Computed values

compound  symmetry  system  theory  remark  result  observed
Ti3Co5B2  P4/mbm, tetragonal  -  DFT-r2SCAN  -  formation energy -0.48 eV per atom  -
W2MoS6  P-6m2, hexagonal  -  DFT-r2SCAN  -  refractive indices for light polarised (across c) 3.647; refractive indices for light polarised (along c) 2.210  -
Y8B31C  Imm2, orthorhombic  without spin polarization  DFT-r2SCAN  -  formation energy -0.64 eV per atom  -
Ra4ScWReO12  R3m, rhombohedral  -  DFT-HSE06  -  theoretical least direct gap 3.31 eV; theoretical band gap with spin-orbit coupling 3.11 eV; theoretical least direct gap with spin-orbit coupling 3.25 eV  -
Ag3AuSe2  R-3m  -  LAK  -  volume 30.9 Å³ per atom  Ag3AuSe2 (I4132): volume = 20.52 Å³/atom (diffraction)
Ti3PdN  I4/mcm, tetragonal  -  DFT-r2SCAN  -  resistivity times mean free path along worst axis 29.6 ×10⁻¹⁶ Ω m²  -
CaY4N4  P2_1/m, monoclinic  -  DFT-r2SCAN  -  volume 16.8 Å³ per atom  -
Y4In2O  I4/mmm  -  DFT-r2SCAN  -  mean Bader charge (Y) 1.55 e; mean Bader charge (In) -2.33 e; mean Bader charge (O) -1.55 e  -
Zr3RhPd2Al3  P-62m, hexagonal  -  DFT-r2SCAN  -  permittivity at 633 nm (ε1) -2.0; permittivity at 633 nm (ε2) 25  -
Bi3AsS3  P2_1/m, monoclinic  -  r2SCAN + SOC  The undoped crystal's own electrons and holes change the coefficient by 10 μV/K or more up to 10¹⁹ per cm³ at 300 K, up to 10²⁰ at 600 K and up to 10²⁰ at 900 K, and the second set's often at heavier doping and lower temperature too. Those values hang on the gap, and on giving electrons and holes the same relaxation time. r2SCAN usually makes a gap too narrow. HSE06 gives these bands a gap of 0.05 eV  undoped Seebeck coefficient with scattering by density of states (300 K) -83 μV/K; undoped Seebeck coefficient with scattering by density of states (600 K) -48 μV/K; undoped Seebeck coefficient with scattering by density of states (900 K) -41 μV/K  -
GaAl2P3  P3m1  -  MACE-MPA-0 (machine-learned potential)  without LO-TO splitting  highest zone-center phonon 436 cm⁻¹  -
beta-GaN  -  Ga vacancy  r2SCAN with HSE06 band edges  -  transition level above valence band (0/-1) 1.48 eV; transition level below conduction band (0/-1) 1.53 eV; transition level above valence band (-2/-3) 2.77 eV; transition level below conduction band (-2/-3) 0.23 eV  -
La3NiWO6S3  P6_3/m, hexagonal  -  DFT-r2SCAN  -  field gradient Vzz (La) 6.07 ×10²¹ V/m²; field gradient's asymmetry (La) 0.93; quadrupole coupling size (La) 30.2 MHz; highest NQR line (La) 5.88 MHz; field gradient Vzz (Ni) 0.91 ×10²¹ V/m²; field gradient's asymmetry (Ni) 0.00  -
YRhSi  P4/nmm, tetragonal  -  DFT-r2SCAN  -  states at the Fermi level 0.42 per eV per atom  -
BeHg2ZnTe4  R3m, rhombohedral  -  DFT-PBEsol  doubtful: the gap is so narrow that the bands may be crossed or inverted  theoretical band gap 0.04 eV  -
Ba2Ga(OH)7  C2/c, monoclinic  -  DFT-r2SCAN  -  electrons per atom (filled shells, Ba 5p) 5.9; band centre from the valence band top (filled shells, Ba 5p) -9.83 eV; electrons per atom (filled shells, Ga 4s) 0.5; band centre from the valence band top (filled shells, Ga 4s) -5.51 eV; electrons per atom (filled shells, Ga 4p) 0.8; band centre from the valence band top (filled shells, Ga 4p) -3.49 eV  -